Calculated properties

PBEsol predicts that rutile germanium oxide (GeO2) (#136) has a lowest optical phonon at the zone centre (negative if imaginary) of 150.8 cm⁻¹, a mean linear thermal expansion coefficient at 300 K of 5.471 10⁻⁶/K, a thermal expansion coefficient across the c axis at 300 K of 6.879 10⁻⁶/K, a thermal expansion coefficient along the c axis at 300 K of 2.656 10⁻⁶/K, a mean Grüneisen parameter at 300 K of 1.196 and a heat capacity at constant pressure at 300 K of 52.35 J/(mol K). In the lab, it shows a linear thermal expansion coefficient of 4.51 10⁻⁶/K (tetragonal, 300 K, directional average), a linear thermal expansion coefficient of 7.01 10⁻⁶/K (tetragonal, in the basal plane, 300 K), a linear thermal expansion coefficient of 1.61 10⁻⁶/K (tetragonal, along c, 300 K), a Grüneisen parameter of 1.166 (rutile, 293 K, thermal, from Hill average bulk modulus, ultrasonic pulse) and a heat capacity of 50.166 J/(mol K) (tetragonal, 298 K). PBEsol predicts that BiSr2 (#139) has a lowest optical phonon at the zone centre (negative if imaginary) of 46.73 cm⁻¹, a mean linear thermal expansion coefficient at 300 K of 20.16 10⁻⁶/K, a thermal expansion coefficient across the c axis at 300 K of 23.82 10⁻⁶/K, a thermal expansion coefficient along the c axis at 300 K of 12.85 10⁻⁶/K, a mean Grüneisen parameter at 300 K of 1.500 and a heat capacity at constant pressure at 300 K of 75.81 J/(mol K). PBEsol predicts that AlB2-type VB2 (P6/mmm) (at 15 GPa) has a lowest optical phonon at the zone centre (negative if imaginary) of 524.0 cm⁻¹, a mean linear thermal expansion coefficient at 300 K of 4.260 10⁻⁶/K, a thermal expansion coefficient across the c axis at 300 K of 2.716 10⁻⁶/K, a thermal expansion coefficient along the c axis at 300 K of 7.349 10⁻⁶/K, a mean Grüneisen parameter at 300 K of 1.393 and a heat capacity at constant pressure at 300 K of 43.20 J/(mol K). When VB2 (AlB2 type, P6/mmm) at ambient pressure is measured, the linear thermal expansion coefficient is 7.5 10⁻⁶/K. When VB2 (P6/mmm) at ambient pressure is measured, the linear thermal expansion coefficient is 4.7 10⁻⁶/K (in the basal plane, 300 K, high-temperature X-ray powder diffraction) and the linear thermal expansion coefficient is 7.6 10⁻⁶/K (300 to 1300 K). When VB2 (hexagonal, P6/mmm) at ambient pressure is measured, the heat capacity is 48.6 J/(mol K). PBEsol gives 3R-CuLaO2 a lowest optical phonon at the zone centre (negative if imaginary) of 114.7 cm⁻¹, a mean Grüneisen parameter at 300 K of 0.383, a heat capacity at constant pressure at 300 K of 83.88 J/(mol K) and an entropy at 298.15 K of 110.08 J/(mol K). PET-OMAD-S (machine-learned potential) gives GaLi2Rh (#216) a lowest optical phonon at the zone centre (negative if imaginary) of 183.4 cm⁻¹, a mean linear thermal expansion coefficient at 300 K of 14.50 10⁻⁶/K, a mean Grüneisen parameter at 300 K of 1.401, a heat capacity at constant pressure at 300 K of 87.88 J/(mol K) and an entropy at 298.15 K of 103.64 J/(mol K). PBEsol gives AsSiTa (#129) a lowest optical phonon at the zone centre (negative if imaginary) of 93.57 cm⁻¹, a mean linear thermal expansion coefficient at 300 K of 7.031 10⁻⁶/K, a thermal expansion coefficient across the c axis at 300 K of 7.213 10⁻⁶/K, a thermal expansion coefficient along the c axis at 300 K of 6.665 10⁻⁶/K, a mean Grüneisen parameter at 300 K of 1.567 and a heat capacity at constant pressure at 300 K of 67.92 J/(mol K). PBEsol predicts that HInO2 (#31) has a lowest optical phonon at the zone centre (negative if imaginary) of 99.41 cm⁻¹, a mean linear thermal expansion coefficient at 300 K of 6.859 10⁻⁶/K, a mean Grüneisen parameter at 300 K of 1.096, a heat capacity at constant pressure at 300 K of 62.00 J/(mol K) and an entropy at 298.15 K of 61.52 J/(mol K). PBEsol predicts that PbSnTe2 (#166) has a lowest optical phonon at the zone centre (negative if imaginary) of 36.05 cm⁻¹, a mean linear thermal expansion coefficient at 300 K of 18.62 10⁻⁶/K, a thermal expansion coefficient across the c axis at 300 K of 19.77 10⁻⁶/K, a thermal expansion coefficient along the c axis at 300 K of 16.31 10⁻⁶/K, a mean Grüneisen parameter at 300 K of 2.024 and a heat capacity at constant pressure at 300 K of 101.96 J/(mol K). PBEsol gives Mg3Sb2 (trimagnesium diantimonide) (#164) a lowest optical phonon at the zone centre (negative if imaginary) of 73.59 cm⁻¹, a mean linear thermal expansion coefficient at 300 K of 17.39 10⁻⁶/K, a thermal expansion coefficient across the c axis at 300 K of 16.41 10⁻⁶/K, a thermal expansion coefficient along the c axis at 300 K of 19.36 10⁻⁶/K, a mean Grüneisen parameter at 300 K of 1.548 and a heat capacity at constant pressure at 300 K of 121.25 J/(mol K). As measured, it has a linear thermal expansion coefficient of 22.3 10⁻⁶/K (polycrystal, 300 to 773 K, dilatometry), a linear thermal expansion coefficient of 18.8 10⁻⁶/K (trigonal, CaAl2Si2-type, in the basal plane, 299 to 770 K, multi-temperature synchrotron powder XRD), a linear thermal expansion coefficient of 24.2 10⁻⁶/K (trigonal, CaAl2Si2-type, along c, 299 to 770 K, multi-temperature synchrotron powder XRD) and a heat capacity of 124 J/(mol K) (298 K). PET-OMAD-S (machine-learned potential) predicts that cubic perovskite caesium calcium fluoride (CsCaF3) has a lowest optical phonon at the zone centre (negative if imaginary) of 83.69 cm⁻¹, a mean linear thermal expansion coefficient at 300 K of 18.60 10⁻⁶/K, a mean Grüneisen parameter at 300 K of 1.400, a heat capacity at constant pressure at 300 K of 117.25 J/(mol K) and an entropy at 298.15 K of 170.65 J/(mol K). PET-OMAD-S (machine-learned potential) gives B20 AlPt a lowest optical phonon at the zone centre (negative if imaginary) of 89.63 cm⁻¹, a mean linear thermal expansion coefficient at 300 K of 10.45 10⁻⁶/K, a mean Grüneisen parameter at 300 K of 2.186, a heat capacity at constant pressure at 300 K of 46.54 J/(mol K) and an entropy at 298.15 K of 62.94 J/(mol K). PBEsol predicts that scheelite-type barium molybdate(VI) (BaMoO4) (#88) (6 GPa) has a lowest optical phonon at the zone centre (negative if imaginary) of 68.40 cm⁻¹, a mean linear thermal expansion coefficient at 300 K of 7.622 10⁻⁶/K, a mean Grüneisen parameter at 300 K of 0.950, a heat capacity at constant pressure at 300 K of 115.62 J/(mol K) and an entropy at 298.15 K of 141.24 J/(mol K). As measured, BaMoO4 (I41/a) at ambient pressure has a linear thermal expansion coefficient of 8.53 10⁻⁶/K (powder, 298 to 1273 K, high-temperature X-ray diffraction), a heat capacity of 118.4 J/(mol K) (298.15 K, low-temperature calorimetry) and a standard entropy of 152.7 J/(mol K) (298.15 K, low-temperature calorimetry). PBEsol gives Cd2Ge2Sr (#139) a lowest optical phonon at the zone centre (negative if imaginary) of 39.47 cm⁻¹, a mean linear thermal expansion coefficient at 300 K of 18.03 10⁻⁶/K, a mean Grüneisen parameter at 300 K of 1.694, a heat capacity at constant pressure at 300 K of 126.40 J/(mol K) and an entropy at 298.15 K of 228.05 J/(mol K). PET-OMAD-S (machine-learned potential) gives Au2Bi (#227) (2 GPa) a lowest optical phonon at the zone centre (negative if imaginary) of 18.99 cm⁻¹, a mean linear thermal expansion coefficient at 300 K of 13.92 10⁻⁶/K, a mean Grüneisen parameter at 300 K of 2.730, a heat capacity at constant pressure at 300 K of 76.35 J/(mol K) and an entropy at 298.15 K of 164.34 J/(mol K). PBEsol gives Te2TlY (#166) a lowest optical phonon at the zone centre (negative if imaginary) of 47.73 cm⁻¹, a mean linear thermal expansion coefficient at 300 K of 17.97 10⁻⁶/K, a thermal expansion coefficient across the c axis at 300 K of 14.97 10⁻⁶/K, a thermal expansion coefficient along the c axis at 300 K of 23.97 10⁻⁶/K, a mean Grüneisen parameter at 300 K of 1.561 and a heat capacity at constant pressure at 300 K of 100.44 J/(mol K). PBEsol gives tetragonal chromium monoboride (CrB) a lowest optical phonon at the zone centre (negative if imaginary) of 198.1 cm⁻¹, a mean linear thermal expansion coefficient at 300 K of 5.463 10⁻⁶/K, a mean Grüneisen parameter at 300 K of 1.520, a heat capacity at constant pressure at 300 K of 34.26 J/(mol K) and an entropy at 298.15 K of 26.30 J/(mol K). Measurements on CrB (Cmcm) find a linear thermal expansion coefficient of 12.15 10⁻⁶/K (298 K), a heat capacity of 35.8 J/(mol K) (298.15 K) and a standard entropy of 24.1 J/(mol K) (298 K). PBEsol gives CaSe (calcium monoselenide) (#194) a lowest optical phonon at the zone centre (negative if imaginary) of 82.72 cm⁻¹, a mean linear thermal expansion coefficient at 300 K of 10.97 10⁻⁶/K, a thermal expansion coefficient across the c axis at 300 K of 9.756 10⁻⁶/K, a thermal expansion coefficient along the c axis at 300 K of 13.40 10⁻⁶/K, a mean Grüneisen parameter at 300 K of 1.035 and a heat capacity at constant pressure at 300 K of 48.00 J/(mol K). When CaSe (B1, Fm-3m) is measured, the heat capacity is 48.1 J/(mol K) (298.15 K). PET-OMAD-S (machine-learned potential) gives Hg2Pd (#123) a lowest optical phonon at the zone centre (negative if imaginary) of 43.84 cm⁻¹, a mean linear thermal expansion coefficient at 300 K of 13.13 10⁻⁶/K, a thermal expansion coefficient across the c axis at 300 K of 19.84 10⁻⁶/K, a thermal expansion coefficient along the c axis at 300 K of -0.303 10⁻⁶/K, a mean Grüneisen parameter at 300 K of 1.693 and a heat capacity at constant pressure at 300 K of 74.76 J/(mol K). PET-OMAD-S (machine-learned potential) predicts that L12 In3Y has a lowest optical phonon at the zone centre (negative if imaginary) of 93.95 cm⁻¹, a mean linear thermal expansion coefficient at 300 K of 20.77 10⁻⁶/K, a mean Grüneisen parameter at 300 K of 2.187, a heat capacity at constant pressure at 300 K of 101.56 J/(mol K) and an entropy at 298.15 K of 177.76 J/(mol K). As measured, it has a linear thermal expansion coefficient of 18.2 10⁻⁶/K (293 K, X-ray diffraction). PBEsol predicts that dhcp gold (Au) has a lowest optical phonon at the zone centre (negative if imaginary) of 29.33 cm⁻¹, a mean linear thermal expansion coefficient at 300 K of 14.43 10⁻⁶/K, a mean Grüneisen parameter at 300 K of 3.159, a heat capacity at constant pressure at 300 K of 25.74 J/(mol K) and an entropy at 298.15 K of 47.88 J/(mol K). Measurements on Au (Fm-3m) find a Grüneisen parameter of 3.03 (293 K, from expansion) and a standard entropy of 11.32 cal/(mol K) (298.16 K, calorimetry). Measurements on Au (fcc, Fm-3m) find a heat capacity of 25 J/(mol K). Measurements on Au (phase not stated) find a linear thermal expansion coefficient of 14.2 10⁻⁶/K (mean, mostly over 0-100 C). PBEsol predicts that SiC (carborundum) (#187) has a lowest optical phonon at the zone centre (negative if imaginary) of 161.4 cm⁻¹, a mean linear thermal expansion coefficient at 300 K of 2.106 10⁻⁶/K, a thermal expansion coefficient across the c axis at 300 K of 2.188 10⁻⁶/K, a thermal expansion coefficient along the c axis at 300 K of 1.942 10⁻⁶/K, a mean Grüneisen parameter at 300 K of 0.577 and a heat capacity at constant pressure at 300 K of 28.78 J/(mol K). Experimentally, SiC (6H, P63mc) has a linear thermal expansion coefficient of 4.5 10⁻⁶/K (in the basal plane, 300 to 1350 K) and a linear thermal expansion coefficient of 4.7 10⁻⁶/K (along c). Experimentally, SiC (hexagonal, P63mc) has a linear thermal expansion coefficient of 4.7 10⁻⁶/K (mean value, temperature range unclear). Experimentally, SiC (phase not stated) has a Grüneisen parameter of 0.76 (300 K). Experimentally, SiC (α, wurtzite type, P63mc) has a heat capacity of 27.6 J/(mol K). PBEsol gives trigonal trimagnesium dibismuthide (Mg3Bi2) a lowest optical phonon at the zone centre (negative if imaginary) of 52.27 cm⁻¹, a mean linear thermal expansion coefficient at 300 K of 18.62 10⁻⁶/K, a thermal expansion coefficient across the c axis at 300 K of 18.26 10⁻⁶/K, a thermal expansion coefficient along the c axis at 300 K of 19.34 10⁻⁶/K, a mean Grüneisen parameter at 300 K of 1.556 and a heat capacity at constant pressure at 300 K of 122.75 J/(mol K). PBEsol predicts that Cu2ZnZr (#225) has a lowest optical phonon at the zone centre (negative if imaginary) of 136.9 cm⁻¹, a mean linear thermal expansion coefficient at 300 K of 12.68 10⁻⁶/K, a mean Grüneisen parameter at 300 K of 1.902, a heat capacity at constant pressure at 300 K of 98.16 J/(mol K) and an entropy at 298.15 K of 143.68 J/(mol K). PET-OMAD-S (machine-learned potential) predicts that Cu3Au-type Cu3Pt (3 GPa) has a lowest optical phonon at the zone centre (negative if imaginary) of 137.6 cm⁻¹, a mean linear thermal expansion coefficient at 300 K of 11.61 10⁻⁶/K, a mean Grüneisen parameter at 300 K of 2.066, a heat capacity at constant pressure at 300 K of 96.52 J/(mol K) and an entropy at 298.15 K of 135.92 J/(mol K).